Computed values

formula; space group; case; observed; theory; remark; result
monoclinic Mo3Ga3GeSi2; C2; -; -; DFT (r2SCAN); -; "mass per unit volume 7.97 g/cm3; formation energy ΔE_cp relative to the most competing phases 53 meV atom⁻¹; cohesive energy 4.52 eV atom⁻¹; density of states at the Fermi level 0.55 per eV per atom"
orthorhombic Tc2Ir3Pt; Amm2; -; -; DFT (r2SCAN); -; calculated energy gap 0.00 eV
rock salt LiI; -; -; band gap 6.1 eV (NaCl structure); hybrid DFT (HSE06); -; calculated minimum direct band gap 5.40 eV
BiSF; P4/nmm; -; -; r2SCAN+rVV10 with independent particles and r2SCAN+rVV10's gap, at long wavelengths; -; "independent-particle birefringence Δn in the long-wavelength limit 0.714; n(0) (IPA) 3.32"
orthorhombic Hg3Nb2Se4; Imm2; -; -; DFT (r2SCAN); -; atomic volume 24.0 Å³ per atom
orthorhombic YZn3; Pnma; -; formation enthalpy -158.2 kJ/mol, or -0.4099 eV/atom (powder, 298 K, zinc vapour pressure by dew point); DFT (r2SCAN); -; ΔH_f -0.41 eV atom⁻¹
tetragonal MoTi2N3; I4/mmm; using the ZrTi2N3 cell parameters; -; DFT (PBE); -; density of states within about 0.2 eV of the Fermi energy 0.561 states/eV per atom
Ag2UCl6; P-3; -; -; r2SCAN+rVV10; the magnetic order is undecided; "maximum magnetic moment on an individual atom 1.92 Bohr magnetons; μ_0M_s 0.12 T; E(lowest non-FM order) − E(FM) 0.0 meV per magnetic atom"
tetragonal TiTaGe2; P4/mmm; -; -; DFT (PBEsol); doubtful; mean Fermi speed 4.101 10⁵ m/s
trigonal RhPd2H5; P3m1; -; -; DFT (r2SCAN); -; ΔH_f -0.04 eV atom⁻¹
rhombohedral Y3ScGe3; R3c; -; -; DFT (r2SCAN); -; "transport spin polarization (negative if minority spins dominate) 0.0 %; ħω_p (minimum over directions) 0.62 eV; largest principal value of the plasma frequency tensor 0.62 eV; ρλ product 477.4 10⁻¹⁶ Ω m²; product of bulk resistivity and mean free path along the most favourable axis 474.6 10⁻¹⁶ Ω m²; resistivity times electron mean free path along the axis where the product is largest 483.2 10⁻¹⁶ Ω m²"
orthorhombic ScReAl; Imma; -; -; PBEsol, at 300 K with vibrations; -; atomic volume at room temperature with phonon contributions (PBEsol) 16.99 Å³ per atom